Simulation summary

Bi2SSe2 in Pnma
functional: Boltzmann equation in r2SCAN+rVV10
coherence fraction κ_C/(κ_P + κ_C) at 300 K from r2SCAN BTE calculations: 16.42 %
mean phonon Γ/ω at 300 K (r2SCAN BTE): 3.85 %
directionally averaged lattice thermal conductivity κ_L at 300 K from the r2SCAN phonon BTE: 0.99 W/(m K)

BaMgF4 in Cmc21
functional: Boltzmann equation in r2SCAN
coherence fraction κ_C/(κ_P + κ_C) at 300 K from r2SCAN BTE calculations: 26.00 %
max-to-min anisotropy ratio of the phonon thermal conductivity at 300 K from r²SCAN BTE calculations: 1.58
lattice contribution to the thermal conductivity along the least conducting axis at 300 K, calculated by solving the BTE with the r²SCAN functional: 1.26 W/(m K)
mean phonon Γ/ω at 300 K (r2SCAN BTE): 6.00 %
isotropic average of the lattice thermal conductivity at 300 K at the r2SCAN level: 1.7 W/(m K)

InLiSe2 in Pna2_1
functional: Boltzmann equation in r2SCAN
coherence fraction κ_C/(κ_P + κ_C) at 300 K from r2SCAN BTE calculations: 1.59 %
max-to-min anisotropy ratio of the phonon thermal conductivity at 300 K from r²SCAN BTE calculations: 1.26
lattice contribution to the thermal conductivity along the least conducting axis at 300 K, calculated by solving the BTE with the r²SCAN functional: 4.92 W/(m K)
mean phonon Γ/ω at 300 K (r2SCAN BTE): 1.31 %
isotropic average of the lattice thermal conductivity at 300 K at the r2SCAN level: 5.39 W/(m K)
measured: thermal conductivity = 4.9 W/(m K) (295 K)

inverse spinel Mg2O4Sn in Imma
functional: Boltzmann equation in r2SCAN
coherence fraction κ_C/(κ_P + κ_C) at 300 K from r2SCAN BTE calculations: 1.57 %
max-to-min anisotropy ratio of the phonon thermal conductivity at 300 K from r²SCAN BTE calculations: 1.40
lattice contribution to the thermal conductivity along the least conducting axis at 300 K, calculated by solving the BTE with the r²SCAN functional: 20.77 W/(m K)
mean phonon Γ/ω at 300 K (r2SCAN BTE): 0.85 %
isotropic average of the lattice thermal conductivity at 300 K at the r2SCAN level: 23.84 W/(m K)

ThSe2 in Pnma
functional: Boltzmann equation in r2SCAN+rVV10
coherence fraction κ_C/(κ_P + κ_C) at 300 K from r2SCAN BTE calculations: 8.95 %
max-to-min anisotropy ratio of the phonon thermal conductivity at 300 K from r²SCAN BTE calculations: 1.18
lattice contribution to the thermal conductivity along the least conducting axis at 300 K, calculated by solving the BTE with the r²SCAN functional: 1.53 W/(m K)
mean phonon Γ/ω at 300 K (r2SCAN BTE): 2.04 %
directionally averaged lattice thermal conductivity κ_L at 300 K from the r2SCAN phonon BTE: 1.64 W/(m K)

Al2Ga2GeO8 in C2/m
functional: Boltzmann equation in r2SCAN
coherence fraction κ_C/(κ_P + κ_C) at 300 K from r2SCAN BTE calculations: 1.51 %
max-to-min anisotropy ratio of the phonon thermal conductivity at 300 K from r²SCAN BTE calculations: 2.62
lattice contribution to the thermal conductivity along the least conducting axis at 300 K, calculated by solving the BTE with the r²SCAN functional: 13.44 W/(m K)
mean phonon Γ/ω at 300 K (r2SCAN BTE): 0.99 %
isotropic average of the lattice thermal conductivity at 300 K at the r2SCAN level: 22.3 W/(m K)

CdI2-type I2Mg
functional: Boltzmann equation in r2SCAN+rVV10
coherence fraction κ_C/(κ_P + κ_C) at 300 K from r2SCAN BTE calculations: 3.00 %
maximum-to-minimum directional phonon thermal conductivity ratio at 300 K from vdW-corrected r²SCAN: 5.3
lattice contribution to the thermal conductivity along the least conducting axis at 300 K, calculated by solving the BTE with the r²SCAN functional: 0.71 W/(m K)
average frequency-normalised phonon broadening at 300 K from r2SCAN including dispersion interactions: 6.5 %
directionally averaged lattice thermal conductivity κ_L at 300 K from the r2SCAN phonon BTE: 2.75 W/(m K)

AlN in Fm-3m
functional: Boltzmann equation in r2SCAN
coherence fraction κ_C/(κ_P + κ_C) at 300 K from r2SCAN BTE calculations: 0.81 %
max-to-min anisotropy ratio of the phonon thermal conductivity at 300 K from r²SCAN BTE calculations: 1.00
lattice contribution to the thermal conductivity along the least conducting axis at 300 K, calculated by solving the BTE with the r²SCAN functional: 75.34 W/(m K)
mean phonon Γ/ω at 300 K (r2SCAN BTE): 0.81 %
directionally averaged lattice thermal conductivity κ_L at 300 K from the r2SCAN phonon BTE: 75.34 W/(m K)
mean phonon thermal conductivity κ_ph at 300 K and 20 nm grain size calculated with the r2SCAN functional: 22.6 W/(m K)
measured: AlN (P63mc): thermal conductivity = 180 W/(m K) (ceramic, sintered)